{"compound": "Fr2RhF5", "space_group": "P4/mmm, tetragonal", "system": "(001)-plane biaxial strain: -1%", "method": "hybrid DFT (HSE06)", "theoretical lowest direct band-gap energy E_dir [eV]": 2.609, "largest single-site spin moment (m_max) [μ_B]": 0.002}
{"compound": "ordered Cd0.25Zn0.75Se", "space_group": "R3m, rhombohedral", "lab value": "Cd0.25Zn0.75Se (alloy, F-43m): band gap 2.46 eV (film, 15 K, photoluminescence)", "method": "hybrid DFT (HSE06)", "theoretical lowest direct band-gap energy E_dir [eV]": 1.889}